Simulation summary

Hf5Sc in P-62m was studied in r2SCAN meta-GGA, where its reflectance (450 nm) equals 55 %, its reflectance (550 nm) equals 58 %, its reflectance (633 nm) equals 50 % and its reflectance (650 nm) equals 49 %.
Within r2SCAN+rVV10, C2H8NO3P in P212121 is found to have an electron effective mass of 1.10 m_e.
The Ga self-interstitial (Ga_i) in CuAu-ordered GaInP2 in P-4m2 was studied in r2SCAN with HSE06 band edges (remark: further charges may be stable), where its transition level above valence band (+3/+2) equals 0.31 eV, its transition level below conduction band (+3/+2) equals 1.44 eV, its transition level above valence band (+2/+1) equals 0.57 eV, its transition level below conduction band (+2/+1) equals 1.18 eV, its transition level above valence band (+1/0) equals 1.74 eV and its transition level below conduction band (+1/0) equals 0.01 eV.
MoTaMg2O6 in R3 (temperature: 300 K) was studied in r2SCAN+U, where its lattice thermal conductivity within one 100 nm grain (a) equals 4.9 W/(m K), its lattice thermal conductivity within one 100 nm grain (b) equals 4.9 W/(m K) and its lattice thermal conductivity within one 100 nm grain (c) equals 5.2 W/(m K).
Within r2SCAN+U, SnCoBiO5 in C2/c is found to have a field gradient Vzz (Bi) of 45.0 ×10²¹ V/m², a field gradient's asymmetry (Bi) of 0.46, a quadrupole coupling size (Bi) of 459 MHz, a highest NQR line (Bi) of 75.2 MHz, a field gradient Vzz (Co) of -15.4 ×10²¹ V/m² and a field gradient's asymmetry (Co) of 0.02.
Experiment gives SmPO4 (P21/c) a volume of 11.76 Å³/atom (diffraction). Within r2SCAN0, monoclinic samarium orthophosphate is found to have a volume of 12 Å³/atom.
AgPd4Sc5 in P4/mmm was studied in r2SCAN meta-GGA, where its interband ε2 (3 eV) equals 5.1 and its interband ε2 (5 eV) equals 12.
AuK2O2 in I4/mmm was studied in HSE06 hybrid DFT, where its sizes of the largest moments within atomic spheres (O) equals 0.34 μB and its sizes of the largest moments within atomic spheres (Au) equals 0.24 μB.
Within r2SCAN meta-GGA, AlAuAg2F6 in C2/m is found to have a formation energy of -2.2 eV/atom.
PtRuO4 in Cmmm (+2.4% equibiaxial strain in (001), other strain components zero) was studied in HISS (remark: doubtful: the run may have ended in a false, metastable or unconverged electronic or spin state), where its computed smallest direct gap equals 0.904 eV.
filled skutterudite Pt4LaGe12 was studied in r2SCAN meta-GGA, where its bulk modulus equals 118 GPa.
Within HSE06 hybrid DFT, Sr2ZrNi3Sb4 in P-4m2 is found to have a density of states within about 0.2 eV of the Fermi level of 0.350 states/eV per atom.